Calculated properties

K₂MnP₂O₈ in P3̄; r²SCAN+U; nearest-neighbour bond length d(P–O): 1.52 angstrom; nearest-neighbour bond length d(Mn–O): 1.89 angstrom; nearest-neighbour bond length d(K–O): 2.68 angstrom
GaNb in Cmcm; r2SCAN meta-GGA; CIELAB lightness L*: 76; CIELAB a*: 2; color parameter b*: 3; CIELAB chroma: 4
PdSi on Si(111), with segregated Li; r²SCAN with HSE06 band edges (remark: this method failed its lab check); φBn: 0.38 eV; φBp: 0.74 eV
LaAuO2 in R-3m; r2SCAN meta-GGA; volume: 19.4 A^3/atom
1L-GaTe/iridium(111) interface; r²SCAN+rVV10; ideal work of separation (unrelaxed): 1.168 J m-2; height of the monolayer above the substrate surface: 2.499 angstrom; WF of the contact: 5.632 eV; shift of the vacuum level caused by the 2D overlayer: -1.303 eV
Ca8Mn5Ti3O24 in P4/mmm; r²SCAN+U; mean atoms-in-molecules (AIM) basin volume for Ca: 11.7 Å^3; mean atoms-in-molecules (AIM) basin volume for Mn: 6.3 Å^3; mean atoms-in-molecules (AIM) basin volume for Ti: 6.3 Å^3; mean atoms-in-molecules (AIM) basin volume for O: 12.0 Å^3
marcasite-type NiSe₂; HSE06 hybrid DFT; calculated smallest valence-to-conduction band separation at the same k-point: 1.71 eV
CaSnO3 in R-3; DFT (PBEsol); low-frequency dielectric constant: 11.0 [experimental value: CaSnO3 (perovskite, Pnma): static permittivity 14 (ceramic, 293 K, at 1 MHz)]
Al5As3O3 in Pmm2; r2SCAN meta-GGA; lowest zone-centre optic mode frequency (negative when imaginary): 73.03 1/cm
RuFe₅Ta₆ in Cmmm; r²SCAN with spin–orbit coupling; spin contribution to the magnetization: 0.38 T
AgNaP₂O₆ in C2/c; r²SCAN shifted to the HSE06 gap; refractive index at 589 nm at 12° to the c axis: 1.65; refractive index along the b axis at 589 nm: 1.67; refractive index for 589 nm light polarised at an angle of 18° to the a-axis: 1.68
ThNi5P2 in Immm; DFT (PBEsol); ΔEf: -0.78 eV per atom
MoPtMgO₆ in P2/c; r2SCAN meta-GGA; volume: 10.8 A^3/atom
CrK₂O₄ in Pnma; revPBE+D3; ΔEf: -2.02 eV per atom [experimental value: formation enthalpy -1403.7 kJ/mol (298 K)]
L12 Cu₃Pt, at a pressure of 3 GPa; HSE06 hybrid DFT; D(E) averaged from about 0.2 eV below to about 0.2 eV above EF: 0.286 states/eV per atom
ordered Cd₀.₆Hg₀.₄Se₀.₂Te₀.₈ in R3m; DFT (PBEsol) (remark: without LO-TO splitting); top zone-centre optical mode: 178 1/cm
CrBa₃S₅ in P6₃/mcm; r2SCAN meta-GGA; highest magnetic moment on any atom: 2.72 μ_B; saturation magnetic polarisation Js: 0.00 T; abs(P(EF)): 0.00 %; energy advantage of parallel spin alignment over the best alternative arrangement: -35 meV per magnetic atom [experimental value: CrBa3S5 (hexagonal, dimerized face-sharing CrS6 chains, P-62c): ordered moment 1.03 μB (for Cr, 4 K, neutron powder diffraction)]
Co₇Mg₂Sc₁₀B₁₆ in P6/mmm; r2SCAN meta-GGA (remark: the magnetic order is undecided); highest magnetic moment on any atom: 1.62 μ_B; saturation magnetic polarisation Js: 0.27 T; abs(P(EF)): 3 %; energy advantage of parallel spin alignment over the best alternative arrangement: 2 meV per magnetic atom
InZnY₂ in P4/mmm; r2SCAN meta-GGA; Drude plasma frequency: 3.63 eV; root-mean-square Fermi velocity: 4.18 ×10⁵ m/s; ρλ: 18.9 ×10⁻¹⁶ Ω m²; minimum plasma frequency: 3.36 eV; largest principal plasma frequency: 3.75 eV; ρλ along the most favorable axis: 18.1 ×10⁻¹⁶ Ω m²
Al₃Pd₂NiHf₃ in P6̄2m; r2SCAN meta-GGA; magnitude of the Ni quadrupole coupling constant: 8.99 MHz; max. NQR freq. (Ni): 4.49 MHz; Pd-site Vzz: 11.8 ×10²¹ V/m²; η of the EFG at Pd: 0.00; magnitude of the Pd quadrupole coupling constant: 189 MHz; max. NQR freq. (Pd): 56.7 MHz
Al₇Cu₅La in Imm2; r2SCAN meta-GGA; occupation n_5d per La atom: 2.9; normalized first moment of the occupied La 5d projected density of states about EF: -2.68 eV; occupation n_4f per La atom: 0.2; normalized first moment of the occupied La 4f projected density of states about EF: -2.08 eV; occupation n_3d per Cu atom: 9.7; normalized first moment of the occupied Cu 3d projected density of states about EF: -3.83 eV
AuPt₂Ba in R3̄m; r2SCAN meta-GGA; unscreened intraband plasma energy: 6.11 eV; minimum unscreened ħω_p over polarizations: 2.19 eV; lowest plasmon frequency: 10.02 eV; plasmonic figure of merit −ε′/ε″ at 633 nm: 0.35; percentage of solar radiation absorbed by an opaque slab: 42 %
Zn₃Pd₂Mn in P4/mmm; r2SCAN meta-GGA; ΔEf: -0.41 eV per atom
rock-salt SnSe in Fm3̄m, CB electrons; HSE06 with spin–orbit coupling; thermoelectric power at 600 K and a carrier density of 1e+18 cm⁻³: -50 μV/K; thermoelectric power at 600 K and a carrier density of 1e+19 cm⁻³: -149 μV/K; thermoelectric power at 600 K and a carrier density of 1e+20 cm⁻³: -149 μV/K; thermoelectric power at 600 K and a carrier density of 1e+21 cm⁻³: -52 μV/K
Pd₇Se₂ in P2₁/c, at T = 300 K; r2SCAN meta-GGA (remark: metallic, and in good metals electrons carry most of the heat; the lattice part leaves out scattering by electrons, so may be too high); PBEsol Wiedemann-Franz electronic thermal conductivity κel at 300 K: 8.8 W m-1 K-1; a-axis lattice thermal conductivity: 0.79 W m-1 K-1; κ_lat (b axis): 0.92 W m-1 K-1; lattice thermal conductivity κl in the c direction: 0.70 W m-1 K-1
NaO₈ in R3̄m; HSE06 hybrid DFT; largest absolute integrated magnetization in any O atomic sphere: 0.55 μ_B
AuPdY in I4mm; r2SCAN meta-GGA; volume-specific absorption cross-section σ_abs/V of a small sphere in H₂O (400–700 nm): 18 μm²/μm³; volume-specific absorption cross-section σ_abs/V of a small sphere in H₂O (700–1350 nm): 7.2 μm²/μm³
ilmenite-type TiZnO₃ in R3̄, R3̄ chemical order, 25% hetero-pairs; PBEsol+DMFT; largest persistent d-electron local moment in the paramagnet: 0.000 μ_B; largest equal-time local magnetic moment of any d shell: 1.171 μ_B
AlRh₂Ca₂ in C2/c; r2SCAN meta-GGA; second-order elastic constant C11: 129 GPa; second-order elastic constant C12: 55.7 GPa; second-order elastic constant C13: 70.7 GPa; second-order elastic constant C22: 104 GPa; second-order elastic constant C23: 50.7 GPa; second-order elastic constant C33: 131 GPa
β-Mg3As2 in P-3m1; HSE06 hybrid DFT; calculated electronic band gap: 1.53 eV [experimental value: Mg3As2 (cubic, Ia-3): band gap 2.6 eV]
RuCaF₅ in P2₁/c; r²SCAN shifted to the HSE06 gap; refractive index along a* (λ = 589 nm): 1.58; refractive index along the b axis at 589 nm: 1.59; nc(589 nm): 1.67
PtRhMoTa in Pmmm; DFT (PBEsol); volume: 15.1 A^3/atom